Simulation summary

1. Ba2GaSbO (space group P21/m), 121Sb Mössbauer spectrum: r²SCAN+rVV10 isomer shift against InSb (Sb) 0.87 mm/s, quadrupole coupling (Sb) 7.50 mm/s, field gradient Vzz (Sb) -17.1 ×10²¹ V/m², field gradient's asymmetry (Sb) 0.37
2. amorphous Si58Al42 oxide: r²SCAN (remark: a learned potential made the glass) formation energy -2.970 eV/atom
3. pentlandite-type RhCo8S8: r²SCAN interband ε2 (3 eV) 10, interband ε2 (5 eV) 1.8
4. Cr4Sc2Si5 (space group Ibam): r²SCAN largest spin moment within a sphere 1.81 μB, mean spin splitting in the top 1 eV of filled states 0.034 eV, mean spin splitting in the bottom 1 eV of empty states 0.044 eV, largest spin polarisation of a current 8 %, best other order less best altermagnet 3.0 meV per magnetic atom
5. Ti4ZnInO2 (space group P-6m2): r²SCAN colour CIELAB (L*) 80, colour CIELAB (a*) -1, colour CIELAB (b*) 4, colour CIELAB (C*) 4
6. NiKAsO4 (space group R-3), at 300 K: r²SCAN+U median speed (heat carriers along the worst direction) 2.0 km/s, median lifetime (heat carriers along the worst direction) 23 ps
7. CdZn2Te3 (space group Cmc21): LAK mean electron mass 0.12 m_e
8. IrTe2 (space group P-3m1): PBEsol + spin-orbit coupling plasma energy (a) 5.0 eV, plasma energy (c) 3.6 eV; vs experiment: plasma energy = 4.84 eV (single crystal, in the basal plane, 300 K, reflectance)
9. ZnCa3O4 (space group Pm): r²SCAN lowest optical phonon at the zone centre (negative if imaginary) 65.06 cm⁻¹, mean electronic relative permittivity 3.453, long-wavelength refractive index (mean over directions) 1.858
10. Cu2Mg2Ca3As4 (space group P-3m1), at 300 K: r²SCAN frequency below which heat is carried (50%) 67 cm-1, frequency below which heat is carried (90%) 131 cm-1
11. Na2LiLaCl6 (space group R3): r²SCAN+rVV10 distance to the next valence band 0.00 eV
12. SrSnO3 (010)/SrTiO3 (100): r²SCAN+rVV10 work of separation 2.97 J/m², shortest distance across 1.95 Å, interface dipole -2.65 eV
13. KBrO3 (space group R3m): r²SCAN shifted to the HSE06 gap refractive index at 589 nm (across c) 1.84, refractive index at 589 nm (along c) 1.61; vs experiment: refractive index = 1.68 (rhombohedral, single crystal, at 589 nm, in the basal plane), refractive index = 1.54 (rhombohedral, single crystal, at 589 nm, along c)
14. Ca2Au3In6 (space group P-62m): r²SCAN field gradient Vzz (Ca) -0.28 ×10²¹ V/m², field gradient's asymmetry (Ca) 0.00, quadrupole coupling size (Ca) 0.280 MHz, highest NQR line (Ca) 0.060 MHz
15. Y6MnGa2 (space group P-62m): r²SCAN nearest neighbours (Y–Mn) 2.94 Å, nearest neighbours (Y–Ga) 3.16 Å
16. Y2MgBaO5 (space group Immm), (100) face, 7.5 Å film: HSE calculated band gap 3.64 eV
17. PdCsTe (space group C2/m): r²SCAN+rVV10 colour CIELAB (L*) 49, colour CIELAB (a*) 15, colour CIELAB (b*) -8, colour CIELAB (C*) 17
18. ScTe3 (space group P21/m): r²SCAN+rVV10 mean Bader basin volume (Sc) 11.7 Å³, mean Bader basin volume (Te) 36.0 Å³
19. ScNiSr2PO3 (space group P4/nmm): r²SCAN unscreened plasma energy of free electrons 2.93 eV, least unscreened plasma energy over polarisations 0.01 eV, lowest plasmon 1.28 eV, interband onset 1.41 eV, width of clear window above plasmon 0.13 eV, sunlight absorbed by an opaque piece 70 %
20. InPd2La (space group P63/mmc), neutral Pd vacancy defect (Vac_Pd), Pd-rich: r²SCAN defect formation energy 1.40 eV
21. CrPSeS3 (space group C2/m), at 600 K: r²SCAN+rVV10 frequency below which heat is carried in 100 nm grains (50%) 55 cm-1, frequency below which heat is carried in 100 nm grains (90%) 143 cm-1
22. glassy In20Ge6Sb21Se53: r²SCAN+rVV10 (remark: a learned potential made the glass; its conductivities tend to be high) Cahill-Pohl minimum thermal conductivity at 300 K 0.31 W/(m K), Cahill-Pohl minimum thermal conductivity at high temperature 0.32 W/(m K), longitudinal speed of sound 2.61 km/s, transverse speed of sound 1.38 km/s
23. Zr2Ag3 (space group P4/nmm): r²SCAN resistivity times mean free path along worst axis 56.3 ×10⁻¹⁶ Ω m²
24. C9H10EuNO12 (space group P-1): r²SCAN+rVV10 elastic constant (C44) 19.4 GPa, elastic constant (C55) 17.1 GPa, elastic constant (C66) 8.9 GPa, elastic constant (C14) 6.7 GPa, elastic constant (C15) 1.1 GPa, elastic constant (C16) 4.6 GPa
25. Rh3AgSe8 (space group R-3): Meep, on r²SCAN+rVV10 wire grid's extinction ratio at 365 nm 32.4 dB, wire grid's transmittance at 365 nm 65 %
26. Gd2CF2 (space group P-3m1): r²SCAN volume 15.4 Å³/atom
27. CdCu2SiSe3S (space group Cm): r²SCAN+rVV10 bulk modulus 74 GPa
28. RuMgCa2O6 (space group P21/c): r²SCAN quadrupole coupling size (Mg) 1.56 MHz, highest NQR line (Mg) 0.425 MHz, field gradient Vzz (Ru) -4.36 ×10²¹ V/m², field gradient's asymmetry (Ru) 0.59, quadrupole coupling size (Ru) 48.5 MHz, highest NQR line (Ru) 13.7 MHz
29. ZrNb3Fe8 (space group R3m): r²SCAN magnetisation 1.17 T, spin polarisation at Fermi level 33 %
30. LuNbO4 (space group P2/c), interstitial Lu: r²SCAN with HSE06 band edges unpaired electrons (charge +3) 0.00, unpaired electrons (charge +2) 1, unpaired electrons (charge 0) 1
31. SrIrAs (space group I41md): r²SCAN volume 22.7 Å³/atom
32. BiLaSr2O6 (space group R-3), free holes: HSE06 + spin-orbit coupling Seebeck coefficient at 900 K (doping 1e+18 per cm³) 842 μV/K, Seebeck coefficient at 900 K (doping 1e+19 per cm³) 644 μV/K, Seebeck coefficient at 900 K (doping 1e+21 per cm³) 250 μV/K